Simulation summary

Crystal & Space group & Case & experiment & Theory & Remark & Result \\
\hline
NbVSi & #156 & - & - & PBEsol & - & lowest optical phonon at the zone centre (negative if imaginary) 169.3 cm⁻¹ \\
ScAuAl & #186 & - & - & revPBE & - & density of states within about 0.2 eV of the Fermi level 0.577 states/eV per atom \\
MnTaF$_{8}$ & #65 & - & - & r2SCAN+U+rVV10 & - & theoretical band gap 2.66 eV \\
HfNbC$_{2}$ & #123 & 1 + 1 superlattice & - & PBEsol & - & resistivity times mean free path, ρλ (in the basal plane) 10.59 10⁻¹⁶ Ω m²; resistivity times mean free path, ρλ (along c) 9.081 10⁻¹⁶ Ω m²; Poisson's ratio (Hill average) 0.202; longitudinal speed of sound in a polycrystal 7.318 km/s; transverse speed of sound in a polycrystal 4.474 km/s; elastic Debye temperature 650.4 K \\
CrB-type CaSi & Cmcm & +1.6% biaxial strain in the (001) plane & unstrained CaSi (Cmcm): volume 24.22 Å³/atom (diffraction) & r2SCAN & - & volume 24.3 Å³ per atom \\
Na2MgGeS4 & Pc & - & - & r2SCAN+rVV10, for one domain at 0 K & - & size of the longitudinal piezoelectric coefficient d along c 34.8 pC/N \\
KBaSb & #62 & - & - & an optimally tuned hybrid (PBE-based, with a spin-orbit correction) & - & theoretical excess of the least direct gap over the band gap, by the optimally tuned hybrid 0.00 eV \\
Bi$_{2}$InO$_{4}$Br & #123 & - & - & r2SCAN & - & density 8.31 g/cm³; energy above competing phases 18 meV/atom; cohesive energy 3.91 eV/atom \\
AlB2-type ScB$_{2}$ & #191 & - & - & r2SCAN+D3(BJ) & - & density of states within about 0.2 eV of the Fermi level 0.278 states/eV per atom; mean Fermi velocity 6.347 10⁵ m/s; Drude plasma energy (mean over directions) 5.612 eV; Drude plasma energy (in the basal plane) 5.746 eV; Drude plasma energy (along c) 5.334 eV; resistivity times mean free path, ρλ (mean over directions) 10.52 10⁻¹⁶ Ω m² \\
Ag$_{2}$CO$_{3}$ & #11 & - & formation enthalpy -506.14 kJ/mol, or -0.8743 eV/atom (298 K) & SevenNet-0 (machine-learned potential) & - & energy of formation -0.80 eV per atom \\
α-SnO & - & free-standing 2D crystal, 2 layers & - & PBE+D3(BJ) & - & cleavage energy 0.57 J/m² \\
ZrBeSi & #187 & no spin & - & r2SCAN & - & energy of formation -0.78 eV per atom \\
ThMgAl & #74 & - & - & r2SCAN & - & density 6.64 g/cm³; energy above competing phases 39 meV/atom; cohesive energy 3.96 eV/atom; states at Fermi level 0.89 per eV per atom \\
Zr$_{3}$Mn$_{3}$C & #227 & - & - & r2SCAN & - & density 6.42 g/cm³; energy above competing phases 49 meV/atom; cohesive energy 5.29 eV/atom; states at Fermi level 0.53 per eV per atom \\
NiMoCl$_{6}$ & #5 & - & - & r2SCAN+U & - & energy of formation -1.05 eV per atom \\
MoPt$_{2}$Zn & #51 & no spin & - & r2SCAN & - & volume 14.7 Å³ per atom \\
MnP-type NiSi & Pnma & (001) surface, 11.0 Å film & - & PBE & doubtful: it includes the strain energy of another functional's geometry & surface energy 2.02 J/m² \\
HgCdS$_{2}$ & #115 & - & - & r2SCAN & - & density 6.09 g/cm³; energy above competing phases 20 meV/atom; cohesive energy 2.37 eV/atom \\
Hg$_{2}$WO$_{4}$ & #15 & - & - & G0W0 with spin-orbit coupling & - & theoretical band gap 3.00 eV \\
Fe$_{3}$CuBe$_{2}$Si$_{2}$ & #115 & no spin & - & r2SCAN & - & density 6.49 g/cm³; cohesive energy 4.50 eV/atom; states at Fermi level 0.411 per eV per atom \\
face-centered cubic Pb & - & at 1 GPa & Pb (Fm-3m) at ambient pressure: bulk modulus 44 GPa (approximate value) & PET-OMAD-S (machine-learned potential) & - & bulk modulus 44 GPa \\
HgCd$_{2}$Br$_{6}$ & #21 & - & - & HSE06 & - & theoretical least direct gap 3.08 eV \\
La$_{2}$ThB$_{6}$C$_{3}$ & #166 & - & - & r2SCAN+rVV10 & - & density 6.70 g/cm³; energy above competing phases 30 meV/atom; cohesive energy 6.86 eV/atom; states at Fermi level 0.24 per eV per atom \\
CaZn$_{2}$P$_{2}$ & #164 & - & - & PBEsol & without LO-TO splitting & top optical phonon 300 cm⁻¹ \\
MoSiAs & #129 & - & - & r2SCAN & - & shear modulus 90 GPa; Young's modulus 228 GPa \\
Al$_{2}$NP & #166 & - & - & LDA & - & bulk modulus 157 GPa \\
LiTiCl$_{3}$ & #70 & - & - & r2SCAN+U+rVV10 & - & density 2.59 g/cm³; energy above competing phases 18 meV/atom \\
CrNbCN & #123 & - & - & PBE & not the ground state & energy of formation -0.48 eV per atom \\
beta-Na2ThF6 & - & - & - & r2SCAN, for one domain at 0 K & - & size of the longitudinal piezoelectric coefficient d along c 0.0 pC/N \\
cubic AlP & - & - & - & LDA & - & shear modulus (Hill average) 46.21 GPa; Young's modulus (Hill average) 118.3 GPa; elastic constant C11 131.3 GPa; elastic constant C12 68.76 GPa; elastic constant C44 60.00 GPa; Poisson's ratio (Hill average) 0.280 \\
hcp Zn & P63/mmc & -1.2% biaxial strain in the (0001) plane & - & PBE & doubtful: the average over energy may be far from the value at the Fermi level itself, and can even change the other way & density of states within about 0.2 eV of the Fermi level 0.199 states/eV per atom \\
PdBi & #194 & - & - & PBEsol & - & lowest optical phonon at the zone centre (negative if imaginary) 91.64 cm⁻¹ \\